Calculations on the (111) V2TiO4 surface [Fd-3m] (top layer a half layer of V, then 4 O) with r2SCAN+U yield a surface formation energy of 2.04 J/m^2.
Calculations on Sr2NiPd4Sn3 [P-4m2] with r2SCAN yield an incompressibility of 81 GPa.
With PET-OMAD-S (machine-learned potential), we obtain for Ga2CuLiSe4 [I-42m] (-0.5% uniaxial strain along [100]) a lowest optical phonon frequency at Γ (imaginary shown as negative) of 69.11 cm⁻¹.
Calculations on amorphous Ge2Y2O7 on 4H-SiC with dielectric-dependent PBE0 (remark: a learned potential made the glass) yield a calculated Eg,ins of 6.034 eV.
With HSE06, we obtain for ZnRh [Pm-3m] (remark: without LO-TO splitting) a highest Γ-point phonon frequency of 226 cm⁻¹.
With r2SCAN, we obtain for UAlNaO5 [C2/c] an Al NQCC (absolute value) of 2.98 MHz, a highest ν_NQR(Al) of 0.813 MHz, an electric field gradient Vzz at U of -8.93 ×10²¹ V/m² and an EFG asymmetry parameter η at the U site of 0.65.
With r2SCAN+U, we obtain for MoHfSr2O6 [P21/c] a frequency of the highest phonon mode of 814 cm⁻¹, a mean phonon frequency of 308 cm⁻¹, a Debye characteristic temperature from the first moment of the phonon spectrum of 591 K, a widest phononic band gap of 59 cm⁻¹, a ZPE of 57.3 meV per atom and a specific isochoric heat capacity cv at T = 298 K of 0.371 kJ/(kg K).
Calculations on Zn2ScLa [P4/mmm] with r2SCAN yield an ε2^inter(3 eV) of 9.0 and an ε2^inter(5 eV) of 7.2.
With rigid-ion Morse (force field), we obtain for zinc-blende ZnO (remark: without LO-TO splitting) a highest Γ-point phonon frequency of 472 cm⁻¹. In the lab, ZnO (P63mc) shows a highest zone-centre phonon of 551.7 cm⁻¹ (single crystal, 10 K, inelastic neutron scattering).
With r2SCAN+rVV10, we obtain for Rb3NaU2Se6 [C2/m] a U 6d contribution to N(EF) in states per eV per U atom of 0.053, a U 5f contribution to N(EF) in states per eV per U atom of 0.87 and a Se 4p contribution to N(EF) in states per eV per Se atom of 0.041.
With HSE06, we obtain for Hf on In's site next to interstitial H in InGaZnO4 [P2/m] (an ordered alloy) an association energy (positive if bound) for Fermi level at the valence band maximum of -0.04 eV, an association energy (positive if bound) for Fermi level in the middle of the gap of -0.04 eV, an association energy (positive if bound) for Fermi level at the conduction band minimum of -0.04 eV and an association energy (positive if bound) for neutral pair from neutral constituents of -0.04 eV.
Calculations on BiCuLi2 [F-43m] with PBEsol yield a lowest optical phonon frequency at Γ (imaginary shown as negative) of 114.2 cm⁻¹.
With r2SCAN, we obtain for Ni2Ti4P3 [Amm2] (remark: metallic, and in good metals electrons carry most of the heat) a Pugh's ratio B/G of 1.73, a vl of 7.65 km/s, a speed of sound (transverse waves) of 4.37 km/s, a Debye-averaged speed of sound of 4.85 km/s, a Debye temperature of 613 K and a lower limit of lattice thermal conductivity of 1.6 W m-1 K-1.
Calculations on U2CaCs2O7 [I4/mmm] with r2SCAN+U yield a U–O nearest-neighbor distance of 2.00 Å, a Ca–O nearest-neighbor distance of 2.82 Å and a Cs–O nearest-neighbor distance of 3.11 Å.
Calculations on the ZnO(10−10)/Ir(001) interface with r2SCAN+rVV10 yield an interfacial distance of 2.05 Å.
Calculations on a-GaInZnAlOx (Ga:In:Zn:Al = 67:18:9:6) with r2SCAN+rVV10 (remark: a learned potential made the glass) yield an isochoric specific heat capacity from harmonic phonons at 100 K of 0.196 kJ/(kg K), an isochoric specific heat capacity from harmonic phonons at 150 K of 0.292 kJ/(kg K), an isochoric specific heat capacity from harmonic phonons at 200 K of 0.367 kJ/(kg K), an isochoric specific heat capacity from harmonic phonons at 250 K of 0.424 kJ/(kg K), an isochoric specific heat capacity from harmonic phonons at 300 K of 0.467 kJ/(kg K) and an isochoric specific heat capacity from harmonic phonons at 400 K of 0.522 kJ/(kg K).
Calculations on RhFeSe4 [P21/c] with r2SCAN yield a Fe 3d orbital occupancy per atom of 6.6, an occupied Fe 3d band center relative to the Fermi level of -2.75 eV, a Rh 4d orbital occupancy per atom of 8.0, an occupied Rh 4d band center relative to the Fermi level of -3.35 eV, a Se 4p orbital occupancy per atom of 4.3 and an occupied Se 4p band center relative to the Fermi level of -4.53 eV.
Calculations on GeV2O6 [P-1] with r2SCAN+U yield an effective density of states for holes at T = 300 K of 2.3e+20 per cm³, an energy offset ΔE to the next same-spin valence band of 0.33 eV and an energy separation between the spin-up and spin-down valence-band maxima of 1.35 eV.
Calculations on the 119Sn Mössbauer spectrum of Sr2IrSn6 [Amm2] with r2SCAN yield a site-averaged isomer shift δIS (CaSnO3 or SnO2 reference) of 2.12 mm/s.
With HSE06, we obtain for PbAsF5 [P1] a calculated Eg (direct) of 5.94 eV, a calculated energy gap including spin-orbit interaction of 5.28 eV and a calculated direct band gap with SOC of 5.51 eV.
Calculations on AuRb4I2Cl [P-1] with TM (remark: doubtful: it includes the strain energy of another functional's geometry) yield an E_form of -1.32 eV/atom.
With r2SCAN, we obtain for Sn7Pd5 [I4mm] a lowest optical phonon frequency at Γ (imaginary shown as negative) of 53.81 cm⁻¹.
Calculations on Sn4IrNi3Ca2 [P-4m2] with r2SCAN yield a Ca 3d contribution to N(EF) in states per eV per Ca atom of 0.32, a Ni 3d contribution to N(EF) in states per eV per Ni atom of 0.44, an Ir 5d contribution to N(EF) in states per eV per Ir atom of 0.51, a Sn 5s contribution to N(EF) in states per eV per Sn atom of 0.033 and a Sn 5p contribution to N(EF) in states per eV per Sn atom of 0.36.
With r2SCAN+SOC, we obtain for Rh7Cr [Fm-3m] an orbital moment of Cr for a-axis magnetisation of 0.011 Bohr magnetons.
Calculations on BiCu2La5 [I4/mcm] with r2SCAN yield an electric field gradient Vzz at Cu of -2.06 ×10²¹ V/m², an EFG asymmetry parameter η at the Cu site of 0.69, a Cu NQCC (absolute value) of 11.0 MHz, a highest ν_NQR(Cu) of 5.92 MHz, an electric field gradient Vzz at Bi of -21.0 ×10²¹ V/m² and an EFG asymmetry parameter η at the Bi site of 0.00.
With PBEsol, we obtain for the (100) surface of Ba2Au [I4/mcm] (7.8 Å film) a surface formation energy of 0.26 J/m^2.
Calculations on Pt5Ni2Co2 [C2/m] with r2SCAN yield a calculated energy gap including spin-orbit interaction of 0.00 eV.
With r2SCAN, we obtain for Zn5MnO11H6F [P3m1] an E_form of -1.33 eV/atom.
With HSE12s, we obtain for the (100) Al2CoMn2B2 surface [Cmmm] (5.7 Å film) (remark: doubtful: it includes the strain energy of another functional's geometry) a surface formation energy of 0.52 J/m^2.
With r2SCAN, we obtain for PdZn3 [Pmmn] an ε2^inter(3 eV) of 13 and an ε2^inter(5 eV) of 6.0.
With r2SCAN, we obtain for Heusler AlNbNi2 a phonon free energy Fph(50 K) of 32 meV per atom, a phonon free energy Fph(100 K) of 28 meV per atom, a phonon free energy Fph(200 K) of 9 meV per atom, a phonon free energy Fph(298 K) of -21 meV per atom, a phonon free energy Fph(600 K) of -155 meV per atom and a phonon free energy Fph(1000 K) of -392 meV per atom.
With PBEsol, we obtain for CaAgCu2Ni2 [Imm2] a near-Fermi-level density of states (DOS, window half-width ≈ 0.4 eV) of 0.767 states/eV per atom, a Voigt–Reuss–Hill shear modulus of 55.52 GPa, a Young's modulus (Voigt–Reuss–Hill average) of 144.5 GPa, a formation energy referenced to the F-43m phases of CaAgCu4 and CaAgNi4 of -5.783 meV per atom, a νH of 0.301 and a polycrystalline longitudinal sound velocity of 5.021 km/s.